Simulation summary

Formula	Space group	measured	Functional	Volume per atom [Å³ per atom]
Y2Co3Al9	Cmcm	volume 15.83 Å³/atom (diffraction)	DFT-r2SCAN	15.5
Sr2RhCoSi2	P-4m2	-	DFT-r2SCAN	24.0
Mg4Sn3GeN8	#1	-	DFT-PBEsol	13.4
Sr2MnCu3As4	#115	-	DFT-r2SCAN	19.2
Gd2CI	P63/mmc	-	DFT-r2SCAN	23.6
SrRhGe2	#63	-	DFT-r2SCAN	21.0
Al2BiSbTe4	P2/m	-	DFT-PBEsol	27.1
BaCaAg2Au2	P-3m1	-	DFT-r2SCAN	25.7